{"compound": "Y2Si2O7(010)/InSb(110)", "method": "r²SCAN+rVV10 with HSE06 band edges", "valence band offset ΔE_v (positive if lower in InSb) [eV]": -3.34, "conduction band offset ΔE_c (positive if lower in InSb) [eV]": 3.19}
{"compound": "ordered FrBr0.75I0.25", "space_group": "Cmmm, no. 65", "method": "r²SCAN+SOC", "remark": "doubtful", "hole effective mass m_h* harmonically averaged over directions [m_e]": 1.516}
{"compound": "HfCe2Cs2Se6", "space_group": "C2/m, no. 12", "method": "r²SCAN+rVV10", "Ce-projected spin moment magnitude from a calculation with spin-orbit coupling [Bohr magnetons]": 1.00}
{"compound": "strontium pyrotantalate", "space_group": "Fd-3m, no. 227", "system": "conduction electrons", "method": "HSE06+SOC", "highest power factor normalised by the relaxation time at 300 K [×10¹⁰ W/(m K² s)]": 7.4, "highest power factor normalised by the relaxation time at 600 K [×10¹⁰ W/(m K² s)]": 16, "highest power factor normalised by the relaxation time at 900 K [×10¹⁰ W/(m K² s)]": 20}
{"compound": "amorphous C51H49 at 2.213 g/cm³", "method": "r²SCAN+rVV10", "remark": "a learned potential made the glass; the glass is under strong stress; this method failed its lab check; its conductivities tend to be low", "600 K thermal conductivity by the Allen-Feldman (AF) method [W/mK]": 1.91}
{"compound": "B2 CuPd", "space_group": "Pm-3m, no. 221", "system": "at p = 16 GPa", "method": "PBEsol", "theoretical VBM–CBM gap [eV]": 0.00, "lab value": "CuPd (Pm-3m) at ambient pressure: band gap = 0 eV (metallic, no gap)"}
{"compound": "Hg3BeSe4", "space_group": "I-42m", "system": "holes", "method": "HSE06+SOC", "900 K Seebeck coefficient when doped to 1e+18 carriers per cubic centimeter [μV K⁻¹]": 379, "900 K Seebeck coefficient when doped to 1e+19 carriers per cubic centimeter [μV K⁻¹]": 464, "900 K Seebeck coefficient when doped to 1e+20 carriers per cubic centimeter [μV K⁻¹]": 280, "900 K Seebeck coefficient when doped to 1e+21 carriers per cubic centimeter [μV K⁻¹]": 128}
{"compound": "SmCsO2", "space_group": "P63/mmc, no. 194", "system": "conduction electrons", "method": "r²SCAN+SOC", "300 K Seebeck coefficient when doped to 1e+18 carriers per cubic centimeter [μV K⁻¹]": -516, "300 K Seebeck coefficient when doped to 1e+19 carriers per cubic centimeter [μV K⁻¹]": -320, "300 K Seebeck coefficient when doped to 1e+20 carriers per cubic centimeter [μV K⁻¹]": -141, "300 K Seebeck coefficient when doped to 1e+21 carriers per cubic centimeter [μV K⁻¹]": -35}
{"compound": "Sr2Ni2Si", "space_group": "R-3m", "method": "r²SCAN+rVV10", "remark": "elastically unstable", "ρ [g/cm^3]": 4.24}
{"compound": "Ru6Nb5Ta", "space_group": "Immm, no. 71", "method": "r2SCAN", "optical dielectric constant (real part, 633 nm)": 10, "imaginary part of the dielectric function at 633 nm": 34}
{"compound": "Sn4AuIr(101) slab", "space_group": "P4/mmm, no. 123", "system": "15.0-Å-thick slab", "method": "OFR2", "theoretical VBM–CBM gap [eV]": 0.00}
{"compound": "HfAgCsTe3", "space_group": "P21/m, no. 11", "system": "Ba_Cs center, under the most favorable growth conditions for the defect", "method": "r²SCAN+rVV10 with HSE06 band edges", "charge-state +1 formation energy (E_F at the VB maximum) [eV]": 0.45, "charge-state 0 formation energy (E_F at the VB maximum) [eV]": 1.18}